According to HSE06, Mn$_{2}$CrO$_{4}$ (C2/c) has a calculated minimum direct band gap of 2.69 eV. According to HSE06, Ga$_{4}$BiAs$_{3}$ (P-43m) has a calculated minimum direct band gap of 0.32 eV and a bandgap calculated with spin–orbit coupling (SOC) of 0.00 eV. According to HSE06, Ce$_{3}$ONSe$_{2}$ (C2/m) has a calculated minimum direct band gap of 1.54 eV. According to r²SCAN+rVV10, RbMnSbSe$_{3}$ (Cmc2$_{1}$) has a calculated minimum direct band gap of 0.91 eV and a bandgap calculated with spin–orbit coupling (SOC) of 0.79 eV. According to HSE06, spiroffite-type Co$_{2}$Te$_{3}$O$_{8}$ has a calculated minimum direct band gap of 4.04 eV and a bandgap calculated with spin–orbit coupling (SOC) of 4.03 eV. At the HSE06 level, NiSO$_{3}$·5H$_{2}$O (P1) shows a calculated minimum direct band gap of 5.45 eV. According to HSE06, Dy(OH)$_{2}$Br (P2$_{1}$/m) (remark: 4f levels left out) has a calculated minimum direct band gap of 5.20 eV. According to HSE06, CsNiPaTe$_{3}$ (P2$_{1}$/m) has a calculated minimum direct band gap of 0.89 eV. According to HSE06, Sr$_{5}$Bi$_{2}$O$_{2}$ (P4/mmm) has a calculated minimum direct band gap of 1.19 eV. According to HSE06, PrIF$_{2}$ (R-3m) (remark: 4f levels left out) has a calculated minimum direct band gap of 4.76 eV. According to HSE06, CsTlPdBr$_{4}$ (Pmmm) has a calculated minimum direct band gap of 2.35 eV, a bandgap calculated with spin–orbit coupling (SOC) of 2.28 eV and a calculated minimum direct band gap with spin-orbit coupling of 2.32 eV. At the r²SCANh level, spinel CoCr$_{2}$O$_{4}$ shows a calculated minimum direct band gap of 3.16 eV. Experiment gives CoCr2O4 (Fd-3m) a band gap of 2.5 eV (single crystal, 10 K, optical conductivity onset from reflectivity).